Calculated properties

Q: What does r²SCAN give for Ag₃SnY₄ [I4/mmm, No. 139]?
A: The yttrium 4d density of states at the Fermi energy per eV per yttrium atom is 0.83, the silver 4d density of states at the Fermi energy per eV per silver atom is 0.059, the tin 5s density of states at the Fermi energy per eV per tin atom is 0.020 and the tin 5p density of states at the Fermi energy per eV per tin atom is 0.21.

Q: What does r2SCAN, at 300 K with vibrations give for NiS [Fm3̄m, No. 225]?
A: The equilibrium volume at room temperature (r2SCAN + phonons) is 16.87 Å³ per atom.
Measurements on NiS (R3m) find a volume of 14.02 Å³/atom (diffraction).

Q: What does r²SCAN give for Zr3Ir [I-42m]?
A: The logarithmic volume derivative of the magnetic moment is 9.85 and the bulk modulus (K) is 126 GPa.

Task: estimate the r²SCAN result for Y2Ni2Ga [C2/c].
Answer: formation enthalpy -0.56 eV per atom

Task: estimate the r²SCAN result for Cd2STe [R3m].
Answer: min. optical phonon freq. at Γ (imag. as negative) 23.28 cm⁻¹

Q: What does r2SCAN+U give for Cu₂NiO₅Si [C2/m, No. 12] (at 300 K)?
A: The lattice contribution to the thermal conductivity along a within one grain of size 100 nm is 3.4 W/(m·K), the κL along b in a single 100 nm grain is 2.8 W/(m·K) and the κL ∥ c (within one 100 nm grain) is 4.6 W/(m·K).

Q: What does PBEsol+DMFT give for RuSn(110) surface [Pm3̄m, No. 221] (4.5 Å film)?
A: The maximum long-time d-shell magnetic moment in the paramagnetic phase is 0.357 μB, the maximum equal-time d-shell moment is 1.536 μB and the quasiparticle mass enhancement is 1.446.

Task: estimate the r2SCAN+rVV10 result for a cubic RuAl (100)/tetragonal Cu₂CdGeSe₄ (001) junction.
Answer: shortest nearest-neighbour distance across the interface 2.41 Å and interface dipole Δ -0.00115 eV

Q: What does r²SCAN give for FeMnPt₆ [P4/mmm, No. 123]?
A: The Re(ε) at 633 nm is -10 and the Im(ε) at 633 nm is 33.

Q: What does HSE06 with spin–orbit coupling give for the InP₀.₆₂₅As₀.₃₇₅/Cd₀.₈₁₂₅Zn₀.₁₈₇₅Se interface (substrate: GaSb(110))?
A: The valence-band edge of InP0.625As0.375 above that of Cd0.8125Zn0.1875Se is 0.648 eV, the theoretical bandgap of InP0.625As0.375 is 0.579 eV and the theoretical bandgap of Cd0.8125Zn0.1875Se is 1.40 eV.

Q: What does r²SCAN give for Ca₃N₆Si₂Sr₂(111̄) surface [C2/c, No. 15] (remark: may be polar)?
A: The surface energy is 1.42 J/m².

Q: What does r²SCAN give for Ag₂AuTe₃ [Immm, No. 71]?
A: The silver electric field gradient (Vzz) is -1.36 ×10²¹ V/m².

Task: estimate the r2SCAN+U result for Bi₂NiO₆Zr [P2₁/c, No. 14] (remark: without LO-TO splitting).
Answer: top zone-centre optical mode 640 cm⁻¹

Task: estimate the r2SCAN with HSE06 band edges result for Ca5Ag3 on Ge(111) (remark: this method failed its lab check).
Answer: n-type Schottky barrier height 0.38 eV and p-type Schottky barrier height 0.27 eV

Task: estimate the r²SCAN result for α-PtZr.
Answer: number of 4d electrons per zirconium atom in filled states 2.9, Zr 4d-band center vs. EF (occupied states) -2.79 eV, number of 5d electrons per platinum atom in filled states 8.9 and Pt 5d-band center vs. EF (occupied states) -4.10 eV

Task: estimate the r²SCAN result for AlInN2 [P-4m2] (+2% uniaxial strain along [100]).
Answer: elastic strain energy 3.612 meV per atom and uniaxial stress σ (positive in tension) 4.458 GPa